Calculations on K3Bi2PaO9 (P-3m1) with hybrid DFT (HSE06) yield a calculated band gap of 1.22 eV.

Experiment gives Ba2MgMoO6 (Fm-3m) a band gap of 2.7 eV (powder, diffuse reflectance). With DD-r2SCANH, we obtain for double perovskite Ba2MgMoO6 a calculated band gap of 4.22 eV.

Calculations on TiN2O6F2 (P-3m1) with evGW0@r2SCAN yield a calculated band gap of 3.59 eV.

In the lab, CuGeO3 (R-3) shows a band gap of 3.47 eV (dehydrated dioptase type, powder, 300 K, UV-VIS reflectance). Calculations on CuGeO3 (R-3) with hybrid DFT (HSE06) yield a calculated band gap of 4.31 eV.

With hybrid DFT (HSE06), we obtain for Yb2WO6 (P2/c) a calculated band gap of 4.42 eV.

Experimentally, YbSe (Fm-3m) has a band gap of 1.35 eV (lower end of a quoted experimental range). Calculations on rock-salt ytterbium monoselenide (Fm-3m) with B3LYP yield a calculated band gap of 1.84 eV.

Calculations on the Nb3TiC2Ge2(11-20) surface (P3m1) (d_slab = 4.7 Å) with r2SCAN+SOC yield a calculated band gap of 0.00 eV.

With r2SCAN+rVV10, we obtain for CaAlCl5 (C2/c) a calculated band gap of 5.68 eV.